Calculated properties

Crystal, Symmetry, Case, Method, Volume [Å³ per atom], experiment
B5P3AsSb, R3m, -, HSE, 13.2, -
Ti2TaNbCo12, P4/mmm, -0.8% uniaxial strain along [100], SevenNet-0 (machine-learned potential), 11.8, -
KPHSe3, C2/m, -, r2SCAN+rVV10, 24.9, -
olivine-type Ca2GeS4, -, -, r2SCAN+rVV10, 25.0, -
CsTbGeBr6, P312, -, r2SCAN+rVV10, 39.7, -
Y4NiRu3Ga, Cm, -, GGA-PBEsol, 19.7, -
B1 CrN, -, -, PBE+D3, 8.5, volume 8.92 Å³/atom (diffraction)
Nb6AlBi, Pm-3, -, HSE, 18.1, -
Sr4SbAt5, C2/m, -, r2SCAN+rVV10, 45.4, -
BaYCrNiO5, P4mm, -, GGA-PBEsol, 12.2, -
MoRu6, C2/m, -0.8% biaxial strain in the (001) plane, GFN1-xTB (tight binding), 14.7, -
VNiB3, Cmcm, -, r²SCAN, 7.8, -